Q: What does r2SCAN meta-GGA give for CoSc2Mg in P4/mmm?
A: The volume is 20 Å³ per atom.

Q: What does r2SCAN+rVV10 give for GeSb4Se7 in P-3m1?
A: The volume is 26 Å³ per atom.

Task: estimate the DFT (PBEsol) result for Cd2MgZnO4 in P1.
Answer: volume 14 Å³ per atom

Q: What does r2SCAN meta-GGA give for Tc2PbO6 in R-3m?
A: The volume is 13 Å³ per atom.

Q: What does r2SCAN meta-GGA give for LiSb3O8 in P21/c?
A: The volume is 11 Å³ per atom.
In experiments on it, the volume is 11.20 Å³/atom (diffraction).

Q: What does r2SCAN meta-GGA give for SnRh4La2As3 in P-4m2?
A: The volume is 19 Å³ per atom.

Task: estimate the r2SCAN+rVV10 result for Na2NpPuCl8 in P2/m.
Answer: volume 28 Å³ per atom

Task: estimate the r2SCAN meta-GGA result for MgPbK2O4 in P2/m.
Answer: volume 14 Å³ per atom